Simulation summary

formula, symmetry, case, method, result, lab value
tetragonal MgCdS2, I-42d, -, DFT-PBEsol, lowest zone-center optical phonon frequency (negative if imaginary) 63.35 cm-1; average high-frequency dielectric constant 5.008; mean linear expansion coefficient α at 300 K 3.364 ppm/K; Grüneisen coefficient at a temperature of 300 K 0.380; CP(T = 300 K) 90.24 J/(mol K); entropy at 298.15 K 125.08 J/(mol K), -
tetragonal ZrNi2Si2, I4/mmm, pressure: 5 GPa, DFT-PBEsol, lowest zone-center optical phonon frequency (negative if imaginary) 181.6 cm-1; mean linear expansion coefficient α at 300 K 7.467 ppm/K; Grüneisen coefficient at a temperature of 300 K 1.669; CP(T = 300 K) 110.10 J/(mol K); entropy at 298.15 K 119.50 J/(mol K), -
hcp Sr, -, -, DFT-r2SCAN, lowest zone-center optical phonon frequency (negative if imaginary) 41.52 cm-1; mean linear expansion coefficient α at 300 K 18.35 ppm/K; CTE perpendicular to c at 300 K 18.39 ppm/K; linear thermal expansion coefficient parallel to the c axis at 300 K 18.27 ppm/K; Grüneisen coefficient at a temperature of 300 K 0.894; CP(T = 300 K) 26.01 J/(mol K), "Sr (Fm-3m): linear thermal expansion coefficient 22.5 10⁻⁶/K (298 K, CRC Handbook value), linear thermal expansion coefficient 23 10⁻⁶/K, Grüneisen parameter 1.1 (298 K, approximate), heat capacity 26.3 J/(mol K) (298 K); Sr (fcc, Fm-3m): linear thermal expansion coefficient 23 10⁻⁶/K (293 K)"
trigonal PbSn2Se3, P-3m1, -, DFT-PBEsol, lowest zone-center optical phonon frequency (negative if imaginary) 41.60 cm-1; mean linear expansion coefficient α at 300 K 20.36 ppm/K; CTE perpendicular to c at 300 K 21.43 ppm/K; linear thermal expansion coefficient parallel to the c axis at 300 K 18.23 ppm/K; Grüneisen coefficient at a temperature of 300 K 2.232; CP(T = 300 K) 153.18 J/(mol K), -
orthorhombic Ca3S2Se, Immm, -, DFT-PBEsol, lowest zone-center optical phonon frequency (negative if imaginary) 122.8 cm-1; mean linear expansion coefficient α at 300 K 13.62 ppm/K; Grüneisen coefficient at a temperature of 300 K 1.435; CP(T = 300 K) 142.20 J/(mol K); entropy at 298.15 K 182.88 J/(mol K), -
CaLaPdCu, F-43m, -, DFT-r2SCAN, lowest zone-center optical phonon frequency (negative if imaginary) 55.76 cm-1; mean linear expansion coefficient α at 300 K 15.56 ppm/K; Grüneisen coefficient at a temperature of 300 K 1.573; CP(T = 300 K) 101.44 J/(mol K); entropy at 298.15 K 187.72 J/(mol K), -
hexagonal HfTiB4, P6/mmm, -, DFT-r2SCAN, lowest zone-center optical phonon frequency (negative if imaginary) 224.1 cm-1; mean linear expansion coefficient α at 300 K 4.837 ppm/K; CTE perpendicular to c at 300 K 3.903 ppm/K; linear thermal expansion coefficient parallel to the c axis at 300 K 6.705 ppm/K; Grüneisen coefficient at a temperature of 300 K 1.352; CP(T = 300 K) 92.64 J/(mol K), -
orthorhombic HfPtSi, Pnma, -, DFT-PBEsol, lowest zone-center optical phonon frequency (negative if imaginary) 76.95 cm-1; mean linear expansion coefficient α at 300 K 7.603 ppm/K; Grüneisen coefficient at a temperature of 300 K 2.000; CP(T = 300 K) 68.94 J/(mol K); entropy at 298.15 K 94.11 J/(mol K), -
orthorhombic MoP, Pnma, -, DFT-PBEsol, lowest zone-center optical phonon frequency (negative if imaginary) 162.8 cm-1; mean linear expansion coefficient α at 300 K 6.398 ppm/K; Grüneisen coefficient at a temperature of 300 K 1.612; CP(T = 300 K) 44.32 J/(mol K); entropy at 298.15 K 45.34 J/(mol K), -
rhombohedral InAlTe3, R3c, -, DFT-PBEsol, lowest zone-center optical phonon frequency (negative if imaginary) 46.92 cm-1; mean linear expansion coefficient α at 300 K 11.80 ppm/K; Grüneisen coefficient at a temperature of 300 K 1.323; CP(T = 300 K) 122.15 J/(mol K); entropy at 298.15 K 214.05 J/(mol K), -
alpha-B, R-3m, at 7.5 GPa, DFT-r2SCAN, lowest zone-center optical phonon frequency (negative if imaginary) 501.6 cm-1; mean linear expansion coefficient α at 300 K 2.949 ppm/K; CTE perpendicular to c at 300 K 3.172 ppm/K; linear thermal expansion coefficient parallel to the c axis at 300 K 2.502 ppm/K; Grüneisen coefficient at a temperature of 300 K 0.875; CP(T = 300 K) 10.39 J/(mol K), "B (phase not stated) at ambient pressure: linear thermal expansion coefficient 5 10⁻⁶/K (296 K, boron fibre, density 2.4 g/cm3); B (β, R-3m) at ambient pressure: linear thermal expansion coefficient 5 10⁻⁶/K (273 to 373 K), Grüneisen parameter 1 (high-temperature limit, thermal expansion data); B (β-rhombohedral, R-3m) at ambient pressure: heat capacity 2.65 cal/(mol K) (298 K)"
orthorhombic Ga2Al3As5, Imm2, -, DFT-r2SCAN, lowest zone-center optical phonon frequency (negative if imaginary) 70.84 cm-1; mean linear expansion coefficient α at 300 K 4.753 ppm/K; Grüneisen coefficient at a temperature of 300 K 0.655; CP(T = 300 K) 224.9 J/(mol K); entropy at 298.15 K 290.5 J/(mol K), -
AgAlSiTe4, I-4, -, DFT-PBEsol, lowest zone-center optical phonon frequency (negative if imaginary) 46.37 cm-1; average high-frequency dielectric constant 10.80; mean linear expansion coefficient α at 300 K 10.10 ppm/K; Grüneisen coefficient at a temperature of 300 K 0.781; CP(T = 300 K) 164.92 J/(mol K); entropy at 298.15 K 281.40 J/(mol K), -
GaAl5P6, C222, -, DFT-PBEsol, lowest zone-center optical phonon frequency (negative if imaginary) 108.2 cm-1; mean linear expansion coefficient α at 300 K 3.159 ppm/K; Grüneisen coefficient at a temperature of 300 K 0.485; CP(T = 300 K) 250.3 J/(mol K); entropy at 298.15 K 264.2 J/(mol K), -
MgHfN2, R-3m, -, DFT-PBEsol, lowest zone-center optical phonon frequency (negative if imaginary) 163.6 cm-1; mean linear expansion coefficient α at 300 K 8.348 ppm/K; CTE perpendicular to c at 300 K 7.530 ppm/K; linear thermal expansion coefficient parallel to the c axis at 300 K 9.983 ppm/K; Grüneisen coefficient at a temperature of 300 K 1.717; CP(T = 300 K) 76.88 J/(mol K), -
tetragonal Ga3BN2P2, P-4m2, -, DFT-PBEsol, lowest zone-center optical phonon frequency (negative if imaginary) 116.2 cm-1; mean linear expansion coefficient α at 300 K 4.375 ppm/K; Grüneisen coefficient at a temperature of 300 K 0.822; CP(T = 300 K) 149.52 J/(mol K); entropy at 298.15 K 141.76 J/(mol K), -
cubic MgPd2Ga, Fm-3m, -, DFT (LDA), lowest zone-center optical phonon frequency (negative if imaginary) 122.7 cm-1; mean linear expansion coefficient α at 300 K 14.70 ppm/K; Grüneisen coefficient at a temperature of 300 K 2.441; CP(T = 300 K) 97.92 J/(mol K); entropy at 298.15 K 141.84 J/(mol K), -
tetragonal TaMoN, P4/nmm, -, DFT-r2SCAN, lowest zone-center optical phonon frequency (negative if imaginary) 112.7 cm-1; mean linear expansion coefficient α at 300 K 5.046 ppm/K; Grüneisen coefficient at a temperature of 300 K 1.761; CP(T = 300 K) 62.25 J/(mol K); entropy at 298.15 K 67.74 J/(mol K), -
MgSiO3 post-perovskite, -, -, PET-OMAD-S (machine-learned potential), lowest zone-center optical phonon frequency (negative if imaginary) 206.8 cm-1; mean linear expansion coefficient α at 300 K 8.511 ppm/K; Grüneisen coefficient at a temperature of 300 K 1.605; CP(T = 300 K) 83.00 J/(mol K); entropy at 298.15 K 58.10 J/(mol K), "MgSiO3 (clinoenstatite): linear thermal expansion coefficient 8.2 10⁻⁶/K (mean coefficient); MgSiO3 (enstatite, Pbca): standard entropy 67.9 J/(mol K) (298 K); MgSiO3 (orthorhombic): Grüneisen parameter 0.926 (298 K, from measured expansion, bulk modulus and heat capacity); MgSiO3 (phase not stated): heat capacity 82 J/(mol K) (298 K)"
cubic BaSr3Pd, Pm-3m, -, PET-OMAD-S (machine-learned potential), lowest zone-center optical phonon frequency (negative if imaginary) 64.58 cm-1; mean linear expansion coefficient α at 300 K 28.62 ppm/K; Grüneisen coefficient at a temperature of 300 K 1.823; CP(T = 300 K) 128.80 J/(mol K); entropy at 298.15 K 255.70 J/(mol K), -
fluorite-type PtSn2, Fm-3m, -, DFT-PBEsol, lowest zone-center optical phonon frequency (negative if imaginary) 131.1 cm-1; mean linear expansion coefficient α at 300 K 11.55 ppm/K; Grüneisen coefficient at a temperature of 300 K 2.042; CP(T = 300 K) 75.15 J/(mol K); entropy at 298.15 K 128.58 J/(mol K), -
monoclinic ScGaAl2N4, P2/m, -, PET-OMAD-S (machine-learned potential), lowest zone-center optical phonon frequency (negative if imaginary) 155.4 cm-1; mean linear expansion coefficient α at 300 K 10.63 ppm/K; Grüneisen coefficient at a temperature of 300 K 2.117; CP(T = 300 K) 148.80 J/(mol K); entropy at 298.15 K 117.60 J/(mol K), -
tetragonal Al2SiTe, I-42d, -, DFT-PBEsol, lowest zone-center optical phonon frequency (negative if imaginary) 69.15 cm-1; mean linear expansion coefficient α at 300 K 3.341 ppm/K; Grüneisen coefficient at a temperature of 300 K 0.407; CP(T = 300 K) 88.40 J/(mol K); entropy at 298.15 K 118.88 J/(mol K), -
orthorhombic GaBAsSb, Pmm2, -, PET-OMAD-S (machine-learned potential), lowest zone-center optical phonon frequency (negative if imaginary) 93.36 cm-1; mean linear expansion coefficient α at 300 K 7.150 ppm/K; Grüneisen coefficient at a temperature of 300 K 0.949; CP(T = 300 K) 86.64 J/(mol K); entropy at 298.15 K 110.28 J/(mol K), -
orthorhombic InAlBSb3, Pmn2_1, -, DFT-r2SCAN, lowest zone-center optical phonon frequency (negative if imaginary) 37.19 cm-1; mean linear expansion coefficient α at 300 K 5.497 ppm/K; Grüneisen coefficient at a temperature of 300 K 0.697; CP(T = 300 K) 134.70 J/(mol K); entropy at 298.15 K 199.20 J/(mol K), -
Al2CS, I-42d, -, DFT-r2SCAN, lowest zone-center optical phonon frequency (negative if imaginary) 202.2 cm-1; mean linear expansion coefficient α at 300 K 4.501 ppm/K; Grüneisen coefficient at a temperature of 300 K 0.829; CP(T = 300 K) 72.76 J/(mol K); entropy at 298.15 K 63.16 J/(mol K), -
monoclinic PtAs2, C2/c, -, DFT-r2SCAN, lowest zone-center optical phonon frequency (negative if imaginary) 73.06 cm-1; mean linear expansion coefficient α at 300 K 5.281 ppm/K; Grüneisen coefficient at a temperature of 300 K 0.680; CP(T = 300 K) 69.72 J/(mol K); entropy at 298.15 K 96.93 J/(mol K), -
Ti2MoPd, Fm-3m, -, DFT-PBEsol, lowest zone-center optical phonon frequency (negative if imaginary) 197.2 cm-1; mean linear expansion coefficient α at 300 K 7.804 ppm/K; Grüneisen coefficient at a temperature of 300 K 1.708; CP(T = 300 K) 94.84 J/(mol K); entropy at 298.15 K 115.20 J/(mol K), -
HfNi2Si2, I4/mmm, -, DFT-PBEsol, lowest zone-center optical phonon frequency (negative if imaginary) 139.5 cm-1; mean linear expansion coefficient α at 300 K 8.838 ppm/K; Grüneisen coefficient at a temperature of 300 K 1.813; CP(T = 300 K) 111.70 J/(mol K); entropy at 298.15 K 132.75 J/(mol K), -
trigonal SrAl2H2, P-3m1, -, PET-OMAD-S (machine-learned potential), lowest zone-center optical phonon frequency (negative if imaginary) 138.3 cm-1; mean linear expansion coefficient α at 300 K 22.64 ppm/K; Grüneisen coefficient at a temperature of 300 K 1.423; CP(T = 300 K) 88.50 J/(mol K); entropy at 298.15 K 103.45 J/(mol K), -
stannite-type Cu2HgSiTe4, -, -, DFT-r2SCAN, lowest zone-center optical phonon frequency (negative if imaginary) 36.70 cm-1; mean linear expansion coefficient α at 300 K 10.08 ppm/K; Grüneisen coefficient at a temperature of 300 K 1.147; CP(T = 300 K) 192.40 J/(mol K); entropy at 298.15 K 335.52 J/(mol K), -
tetragonal Sc2RuIr, P4/mmm, -, DFT-PBEsol, lowest zone-center optical phonon frequency (negative if imaginary) 132.2 cm-1; mean linear expansion coefficient α at 300 K 8.233 ppm/K; CTE perpendicular to c at 300 K 8.178 ppm/K; linear thermal expansion coefficient parallel to the c axis at 300 K 8.342 ppm/K; Grüneisen coefficient at a temperature of 300 K 1.733; CP(T = 300 K) 95.24 J/(mol K), -